Crystal	Space group	Case	lab value	Method	Remark	Result
Sr<sub>2</sub>Mg<sub>2</sub>Rh	P2<sub>1</sub>/m	wavelength: 633, thickness: 10	-	PBEsol	-	yellowness b* 5; chroma C* 5; share of sunlight that a flat surface absorbs 36 %; transmittance of daylight through a film 10 nm thick 42 %; width of the hyperbolic range of photon energy 0.00 eV; contrast of the reflectance between polarisations at 633 nm 20 points
Cs2RbI3	P-3m1	-	-	r2SCAN+D3(BJ)	-	energy of mixing from CsI and RbI in the Pm-3m structure 5.961 meV/atom
rock-salt hafnium mononitride	Fm-3m	(001) in-plane biaxial strain of +2%	unstrained HfN (cubic, Fm-3m): resistivity = 33 μΩ cm (298 K); unstrained HfN (rock-salt, Fm-3m): resistivity = 33 μΩ cm (bulk, approximate)	PBEsol	-	lowest optical phonon at the zone centre (negative if imaginary) 445.6 cm⁻¹; resistivity from phonons at 300 K (in the basal plane) 14.64 μΩ cm; resistivity from phonons at 300 K (along c) 11.13 μΩ cm; electron-phonon coupling constant λ 0.806; electrons' mean free path at 300 K 5.191 nm
NiVN	P3m1	-	-	r2SCAN	-	formation energy -0.66 eV/atom
TaNbO2S2	Cm	sheet, 1 layer	-	SevenNet-0 (machine-learned potential)	doubtful: it includes the strain energy of another functional's geometry	formation energy -1.61 eV/atom
CuSb<sub>5</sub>S<sub>8</sub>	P-1	-	-	r2SCAN+rVV10	-	volume 23.7 Å³/atom
Cs<sub>2</sub>KCd<sub>3</sub>	P6<sub>3</sub>/mmc	-	-	r2SCAN	-	volume 46.0 Å³/atom
Ti<sub>3</sub>Mo	Cmcm	-	-	r2SCAN	-	volume 16.6 Å³/atom
wurtzite SiGe	P6<sub>3</sub>mc	uniaxial [0001] strain of -3.6%	-	PBE	-	lattice constant a 3.974 Å; lattice constant c 6.292 Å; density 3.887 g/cm³; mean distance to the nearest neighbour 2.391 Å; shortest distance from Si to its first shell of neighbours 2.391 Å; longest distance from Si to its first shell of neighbours 2.415 Å
W<sub>4</sub>SeS<sub>7</sub>	R3m	2D form, number of layers: 2	-	PBE+D3(BJ)	-	cleavage energy 0.58 J/m2
TiFeAs	P-62m	-	-	r2SCAN+rVV10	-	largest atomic moment 2.16 μB; magnetisation 0.00 T; size of the spin polarisation at Fermi level 0.0 %; lead of parallel spins over the best other order -81 meV per magnetic atom
GeO<sub>2</sub> (germanium oxide)	P1	-	GeO2 (P42/mnm): volume = 9.21 Å³/atom (diffraction)	rigid-ion Morse (force field)	-	volume 22.4 Å³/atom